First-principles data

crystal & space group & case & theory & remark & formation energy [eV/atom] & observed \\
\hline
tantalum diboride (TaB2) & #194 & - & r2SCAN-L & - & -0.6 & TaB2 (hexagonal, P6/mmm): formation enthalpy = -209.2 kJ/mol, or -0.7227 eV/atom (298 K) \\
Co3CrP2 & #11 & - & DFT (r2SCAN) & - & -0.5 & - \\
MgOSc3 & #221 & - & DFT (r2SCAN) & - & -1.3 & - \\
MnRuSi & #189 & - & DFT (r2SCAN) & - & -0.6 & - \\
TaV4W & #216 & - & hybrid DFT (HSE06) & - & -0.2 & - \\
ordered Hf0.2Ti0.8Se2 & #164 & - & r2SCAN+rVV10 & - & -1.3 & - \\
cadmium stannate (Cd2SnO4) & #55 & - & BLYP & - & -1.3 & - \\
titanium trisulfide (TiS3) & #11 & - & r2SCAN-L & - & -1.1 & - \\
Ga4GeSb2Te & #121 & - & r2SCAN+rVV10 & - & -0.2 & - \\
Se4V3 & #12 & - & DFT (r2SCAN) & - & -1.0 & - \\
cesium metavanadate (CsVO3) & #57 & - & SCAN & - & -2.6 & - \\
Br5ClK2V2 & #38 & - & DFT (r2SCAN) & not the ground state & -1.7 & - \\
Br5CSc4 & #12 & - & r2SCAN+rVV10 & - & -1.6 & - \\
cubic cesium potassium antimonide & - & - & hybrid DFT (HSE06) & doubtful: it includes the strain energy of another functional's geometry & -0.5 & - \\
monoclinic fergusonite lutetium niobate & - & - & DFT (r2SCAN) & - & -3.4 & - \\
GaYZn & #194 & - & PET-OMAD-S (machine-learned potential) & - & -0.6 & - \\
cubic barium zirconate & - & - & revPBE & - & -3.1 & formation enthalpy = -1779 kJ/mol (cubic perovskite, powder, 298.15 K, bomb calorimetry) \\
Ag10F4Pb3S2 & #139 & - & DFT (r2SCAN) & - & -0.9 & - \\
Cs2Cu2NpSe4 & C2/m & - & r2SCAN+rVV10 & - & -1.2 & - \\
AuCu3DyIn & #160 & - & DFT-PBEsol & - & -0.4 & - \\
Hf3Mn4P4 & #71 & - & DFT (r2SCAN) & - & -0.9 & - \\
Ba2GaPt2 & #15 & - & DFT (r2SCAN) & - & -0.8 & - \\
brannerite-type MgV2O6 & C2/m & - & HSE06+D3 & - & -2.5 & formation enthalpy = -2200.5 kJ/mol (298 K) \\
La2ScTe & #166 & - & DFT (r2SCAN) & - & -0.7 & - \\
BaCu2Sn & #166 & - & DFT (r2SCAN) & - & -0.3 & - \\
As3Ba2Ca2F5Zn3 & #166 & - & DFT (r2SCAN) & - & -2.5 & - \\
BiZr5 & #11 & spin-restricted & DFT (r2SCAN) & - & -0.2 & - \\
Tl5AgBr2Cl4 & Amm2 & - & r2SCAN+rVV10 & - & -1.0 & - \\
cubic Laves phase ytterbium dialuminide & - & - & AM05 & - & -0.4 & - \\
CrIr6Ti & #187 & - & DFT (r2SCAN) & - & -0.5 & - \\
MgRh4Sn2 & R-3m & - & DFT (r2SCAN) & - & -0.5 & - \\
NY3Zn & #62 & - & DFT (r2SCAN) & - & -1.0 & - \\